Calculated properties

Q: What does DFT-r2SCAN give for Sc₅Sn₃ (space group P6₃/mcm)?
A: The vibrational entropy at 50 K is 24.8 J/(mol K), the vibrational entropy at 100 K is 90.4 J/(mol K), the vibrational entropy at 200 K is 199.2 J/(mol K), the vibrational entropy at 298 K is 272.8 J/(mol K), the vibrational entropy at 600 K is 408.0 J/(mol K) and the vibrational entropy at 1000 K is 508.8 J/(mol K).

In experiments on Sn (I41/amd), the standard entropy is 51.2 J/(mol K) (298.15 K, evaluated compilation).
Task: estimate the r2SCAN+rVV10, harmonic result for elemental tin (Sn) (space group I4/mmm).
Answer: r2SCAN first phonon gap ω_top/ω_bottom (no gap = 1) 1, r2SCAN-calculated energy of zero-point motion 17.7 meV/atom and phonon entropy at 298 K calculated with r2SCAN 48.4 J/(mol K)

Q: What does r2SCAN, harmonic, at constant volume give for IrZn₅ (space group P3m1) (element: Zn)?
A: The isochoric heat capacity at 298 K from r2SCAN harmonic lattice dynamics is 143.4 J/(mol K).

Task: estimate the r2SCAN+rVV10 result for amorphous Zn/Ge-doped In₂O₃ (13 cation % Zn and 10 cation % Ge) (remark: a learned potential made the glass).
Answer: lattice vibrational entropy at 300 K 2.68 k_B per atom and zero-point energy per atom 61.6 meV/atom

Task: estimate the PBEsol+DMFT result for La₄CuPdSn₈ (space group Cm).
Answer: electronic heat capacity coefficient 15.44 mJ/(mol K²)

Task: estimate the DFT-r2SCAN result for Zr₂Ta₂C₃ (space group C2/m).
Answer: energy above the convex hull 7 meV/atom, cohesive energy (E_coh) 8.03 eV atom⁻¹, N(EF) 0.29 per eV per atom, Sommerfeld parameter γ from the bare DOS at EF 4.76 mJ/(mol K²), ρ 10.09 g/cm^3 and formation energy per atom including spin-orbit coupling -0.867 eV atom⁻¹

Task: estimate the DFT-r2SCAN result for CaScAlSiO₆ (space group P2₁/c).
Answer: heat capacity at constant volume (50 K) 15 J/(mol K), heat capacity at constant volume (100 K) 58 J/(mol K), heat capacity at constant volume (200 K) 129 J/(mol K), heat capacity at constant volume (298 K) 171 J/(mol K), heat capacity at constant volume (600 K) 222 J/(mol K) and heat capacity at constant volume (1000 K) 238 J/(mol K)

Task: estimate the r2SCAN+rVV10 result for Al₃Te₄ (space group R3̄m).
Answer: energy above the convex hull 94 meV/atom, cohesive energy (E_coh) 3.45 eV atom⁻¹, N(EF) 0.19 per eV per atom, Sommerfeld parameter γ from the bare DOS at EF 3.15 mJ/(mol K²), ρ 5.21 g/cm^3 and formation energy per atom including spin-orbit coupling -0.402 eV atom⁻¹

Task: estimate the a learned potential, harmonic, at constant volume, without any electrons' part, on a structure that the potential relaxed and DFT didn't result for Y₅Ga₂Pb₁₃ (space group Pm) (element: Y).
Answer: MLIP harmonic CV(298 K) 492 J/(mol K)

Task: estimate the r2SCAN+U result for MnAm2SbO7 (space group Imma).
Answer: energy above the convex hull 16 meV/atom, N(EF) 0.39 per eV per atom, Sommerfeld parameter γ from the bare DOS at EF 10.0 mJ/(mol K²), ρ 9.08 g/cm^3 and formation energy per atom including spin-orbit coupling -2.621 eV atom⁻¹

Q: What does DFT-r2SCAN give for LaPdGaN (space group P4/nmm)?
A: The energy above the convex hull is 25 meV/atom, the cohesive energy (E_coh) is 4.98 eV atom⁻¹, the N(EF) is 0.31 per eV per atom, the Sommerfeld parameter γ from the bare DOS at EF is 2.88 mJ/(mol K²) and the ρ is 7.77 g/cm^3.

Task: estimate the DFT-r2SCAN result for V₆MoAl (space group Pm3̄).
Answer: energy above the convex hull 87 meV/atom, cohesive energy (E_coh) 4.75 eV atom⁻¹, N(EF) 0.93 per eV per atom, Sommerfeld parameter γ from the bare DOS at EF 17.52 mJ/(mol K²) and ρ 6.45 g/cm^3

Q: What does r2SCAN+U give for BaV₆O₁₁ (space group Cmcm)?
A: The heat capacity at constant volume (50 K) is 34 J/(mol K), the heat capacity at constant volume (100 K) is 117 J/(mol K), the heat capacity at constant volume (200 K) is 266 J/(mol K), the heat capacity at constant volume (298 K) is 344 J/(mol K), the heat capacity at constant volume (600 K) is 418 J/(mol K) and the heat capacity at constant volume (1000 K) is 437 J/(mol K).

Q: What does DFT-r2SCAN give for Pu3BiH3 (space group Pm-3n)?
A: The energy above the convex hull is 30 meV/atom, the cohesive energy (E_coh) is 3.36 eV atom⁻¹, the N(EF) is 0.99 per eV per atom, the Sommerfeld parameter γ from the bare DOS at EF is 16.38 mJ/(mol K²), the ρ is 12.09 g/cm^3 and the formation energy per atom including spin-orbit coupling is -0.590 eV atom⁻¹.

Q: What does r2SCAN+rVV10 give for Cu₂HgSnTe₂Se₂ (space group Fmm2)?
A: The energy above the convex hull is 32 meV/atom, the cohesive energy (E_coh) is 3.09 eV atom⁻¹, the N(EF) is 0.04 per eV per atom, the Sommerfeld parameter γ from the bare DOS at EF is 0.80 mJ/(mol K²), the ρ is 6.61 g/cm^3 and the formation energy per atom including spin-orbit coupling is -0.226 eV atom⁻¹.

Task: estimate the r2SCAN+rVV10 result for Y₄SnBi₃ (space group Pm3̄m).
Answer: energy above the convex hull 58 meV/atom, cohesive energy (E_coh) 4.58 eV atom⁻¹, N(EF) 0.28 per eV per atom, Sommerfeld parameter γ from the bare DOS at EF 5.28 mJ/(mol K²), ρ 7.42 g/cm^3 and formation energy per atom including spin-orbit coupling -1.015 eV atom⁻¹